Simulation summary

Within r2SCAN meta-GGA, ilmenite cadmium titanium oxide (at a pressure of 8 GPa) is found to have a volume of 11.4 Å³ per atom. Experimentally, CdTiO3 (R-3) at ambient pressure has a volume of 11.85 Å³/atom (diffraction).